Simulation summary

[PBEsol] Ti5Se4 (I4/m): ρ = 5.847 g/cm³, average nearest-neighbor distance = 2.582 Å, lattice constant a = 9.592 Å, cell parameter along the c axis = 3.428 Å, d_avg (Ti site to first-shell neighbours) = 2.885 Å
[r2SCAN+SOC] VNb3C2N2 (P3m1): N(E) within ~0.2 eV of EF = 0.576 states/eV per atom
[MS1] Cu2CdPbS2Se2 (Fmm2) (remark: doubtful: it includes the strain energy of another functional's geometry): E_form = -0.26 eV/atom
[r2SCAN] ScCu3 (Pm-3n): average volume per atom = 13.8 A^3/atom
[PBEsol] MgCu2SiS2Te2 (C2) (remark: doubtful): average high-frequency dielectric constant = 9.108, directionally averaged long-wavelength refractive index = 3.018
[revTPSS] double perovskite cesium sodium iron chloride (Fm-3m): lattice constant a = 10.423 Å [measured: a = 10.278 Å (30 K, neutron powder diffraction)]
[r2SCAN+rVV10] Y5SnSe4 (I4/m): elastic modulus c11 = 171 GPa, elastic modulus c12 = 41.8 GPa, elastic modulus c13 = 20.9 GPa, elastic modulus c33 = 193 GPa, elastic modulus c44 = 26.9 GPa, elastic modulus c66 = 47.2 GPa
[r2SCAN+rVV10] AgPuTe2 (P-421m): distance to the convex hull = 33 meV per atom, cohesive energy Ec = 3.87 eV/atom, ρ = 8.24 g/cm³, ΔHf (incl. SOC) = -0.865 eV/atom
[r2SCAN+rVV10] GaPSe3S (P1), at 600 K: phonon thermal conductivity along the a axis = 1.8 W m⁻¹ K⁻¹, b-axis lattice thermal conductivity = 1.8 W m⁻¹ K⁻¹, c-axis phonon thermal conductivity kph = 2.2 W m⁻¹ K⁻¹
[vdW-DF-cx] Pb3O4 (P42/mbc): E_form = -1.07 eV/atom [measured: formation enthalpy = -734.7 kJ/mol (tetragonal, 298 K)]
[r2SCAN] MgCuZn11 (C2/m): width of the photon-energy range with hyperbolic dispersion = 0.00 eV, interband ε2 averaged over 800–2500 nm = 72
[r2SCAN] D0a Cu3Al, (1 0 2) slab: surface energy γ = 1.62 J/m2